Calculated properties

Calculations on CaF2(111) (Fm-3m) with a GeTe(11-20) (R3m) overlayer with r2SCAN+rVV10 yield an ideal work of separation of 0.23 J/m^2, a smallest cross-interface atomic separation of 2.07 Å and an interface dipole (ID) of 0.62 eV.

With PBEsol+DMFT, we obtain for PrFeGe3 (praseodymium iron germanide) (space group I4mm, #107) a largest lasting magnetic moment of any d shell in the paramagnetic regime of 0.187 μB, a maximum instantaneous local moment of a d shell of 1.685 μB and a mass enhancement m*/m of 1.236.

Calculations on a CoSi/Si(001) Schottky contact with r2SCAN with HSE06 band edges (remark: this method failed a lab check: a barrier's change on adding atoms) yield an n-type SBH of 0.677 eV and a p-type SBH of 0.442 eV. When CoSi on Si is measured, the Schottky barrier for electrons is 0.68 eV and the Schottky barrier for holes is 0.38 eV (p-type).

With r2SCAN, we obtain for Ba3InAlGe2 (barium indium aluminum germanide) (space group Imm2, #44) a barium 5d density of states at the Fermi energy per eV per barium atom of 0.54, an indium 5s density of states at the Fermi energy per eV per indium atom of 0.035, an indium 5p density of states at the Fermi energy per eV per indium atom of 0.26, an aluminum 3p density of states at the Fermi energy per eV per aluminum atom of 0.26, a germanium 4s density of states at the Fermi energy per eV per germanium atom of 0.008 and a germanium 4p density of states at the Fermi energy per eV per germanium atom of 0.17.

Calculations on a substitutional Pb impurity at the Zn site in kesterite Cu2ZnGeS4 (1 of 5 replaced) with r2SCAN-L (remark: doubtful: it includes the strain energy of another functional's geometry) yield an energy of substitution of 1.7 eV.

With r2SCAN, we obtain for the Cs-Mg-Sn compound Cs2MgSn (space group Cmcm, #63) a d_NN(Mg–Sn) of 2.78 Å and a shortest Cs–Cs distance of 4.08 Å.

Calculations on Cd on Cu's site in stannite Cu2CdSnS4 (space group I-42m) with r2SCAN with HSE06 band edges yield a (+/0) thermodynamic transition level above the valence band edge of 1.05 eV and a (+/0) thermodynamic transition level below the conduction band edge of 0.01 eV.

Calculations on Ge2SnS2Te (space group P3m1, #156) with r2SCAN yield a lowest q = 0 optical phonon frequency ν_opt (minus sign if imaginary) of 47.20 cm⁻¹.

Calculations on Hf6Ni16Ge7 (hafnium nickel germanide) (space group Fm-3m, #225) with r2SCAN yield a mean atomic volume of 13 Å³/atom.

Calculations on Ge5Se4S (space group C2/m, #12) with r2SCAN yield a d_NN(Ge–S) of 2.74 Å and a d_NN(Ge–Se) of 2.77 Å.

With r2SCAN, we obtain for AgPdGaO4 (silver palladium gallium oxide) (space group Imma, #74) an ε(0) of 15.

Calculations on A15 V3Au with r2SCAN+rVV10 yield an average DOS within approximately ±0.4 eV of the Fermi level of 1.326 states/eV per atom.

Calculations on KLiPt4Al8 (space group R-3m) (compare: mixture) with RPBE yield a V_0 (RPBE) of 19.23 Å³/atom and a ΔE_f (RPBE) of -0.759 eV/atom.

With r2SCAN, we obtain for Zr3BN5 (space group P21/m, #11) a theoretical E_g^dir of 1.76 eV.

Calculations on Na2MgHfTe4 (sodium magnesium hafnium telluride) (space group P2/m, #10) with HISS yield a theoretical E_g of 1.2 eV.

Calculations on MoO2F2 (space group R3c, #161) with r2SCAN yield a theoretical E_g of 3.7 eV.

Calculations on CsGaZrBr6 (space group P-31c) with r2SCAN+rVV10 yield an in-plane (ab) hole effective mass of 10 m_0.

With r2SCAN, we obtain for the Mg-Zn-Ga compound Mg2ZnGa2 (space group Amm2, #38) a shear modulus of 22.0 GPa, a modulus of elasticity of 58.6 GPa, a negative ratio of transverse to axial strain of 0.33, a ρ of 4.72 g/cm^3, a bulk modulus under hydrostatic loading of 57.1 GPa and a universal anisotropy index A^U of 1.1.

With r2SCAN, we obtain for the (102) Co5B2P surface (space group I4/mcm, #140) a work function φ of 4.8 eV.

Calculations on CrTiF8 (chromium titanium fluoride) (space group P-1, #2) with r2SCAN+U+rVV10 yield a formation energy of -3.1 eV/atom.

Calculations on UFeSi (uranium iron silicide) (space group Pnma, #62) (non-spin-polarized) with r2SCAN yield a mean atomic volume of 15 Å³/atom. Experiment gives UFeSi (Pnma) a volume of 16.23 Å³/atom (diffraction).

With HSE06, we obtain for the Pd-Ag-Au-Zn compound Pd6AgAuZn4 (space group I4/mmm, #139) an average DOS within approximately ±0.4 eV of the Fermi level of 0.188 states/eV per atom.

Calculations on InVF6 (indium vanadium fluoride) (space group R-3, #148) with r2SCAN + SOC yield a magnetic polarization J (spin only) of 0.21 T.

Calculations on BaN2 (barium nitride) (space group I4/mmm, #139) with r2SCAN yield an onset of interband transitions of 0.68 eV, a plasmonic figure of merit −ε′/ε″ at 633 nm of 0.82, a solar absorptance α_s (opaque) of 51 %, a T_vis of a 10 nm film of 63 %, a width of the energy range where the principal components of Re ε differ in sign of 0.29 eV and an absorptive part ε_2 of the interband dielectric function averaged from 800 to 2500 nm of 15.